Calculated properties

Compound	Symmetry	System	lab value	Functional	Result
L12 Cu3Pd	-	-	-	DFT (PBEsol)	bulk modulus B0 176 GPa
Cs2SiF6	Fm-3m, #225	-	volume = 19.52 Å³/atom (diffraction)	DFT (r2SCAN)	average volume per atom 19 Å³/atom
Si5O25P6	R-3, #148	-	-	DFT (r2SCAN)	mass per unit volume 2.79 g cm⁻³; ΔE vs. competing phases -10 meV atom⁻¹; cohesive energy (E_coh) 5.79 eV/atom
RhBaTeF	P4/nmm, #129	-	-	DFT (r2SCAN)	ΔHf -2.1 eV/atom
AgK2SbCl6	Fm-3m, #225	-	-	the RPA on formation and cohesion (on PBEsol's orbitals)	atomisation energy per atom within the random phase approximation (RPA) 2.66 eV/atom; random-phase-approximation (RPA) formation energy -1.32 eV/atom
SnNi4As3	Imm2, #44	-	-	DFT (r2SCAN)	average volume per atom 15 Å³/atom
2H-SnS2	P-3m1, #164	(0001)-plane biaxial strain: -1%	-	PET-OMat-S+D3(BJ) (machine-learned potential)	lowest Γ-point phonon frequency excluding acoustic modes (imaginary reported as negative) 202.7 cm⁻¹
ordered Sr0.5Ca0.5F2	Pmn21, #31	-	-	DFT (r2SCAN)	mass per unit volume 4.15 g cm⁻³; cohesive energy (E_coh) 5.43 eV/atom
B4P3N	Cm, #8	-	-	GFN1-xTB (tight binding)	effective mass of electrons 0.63 m_e
Sn2Ir2Ba	I4/mmm, #139	spin-unpolarized	-	DFT (r2SCAN)	ΔHf -0.5 eV/atom
SnI2Cl4	Pca21, #29	-	-	r2SCAN+rVV10	average volume per atom 36 Å³/atom
TiGeO4	Cmmm, #65	-	-	DFT (r2SCAN)	ΔHf -2.6 eV/atom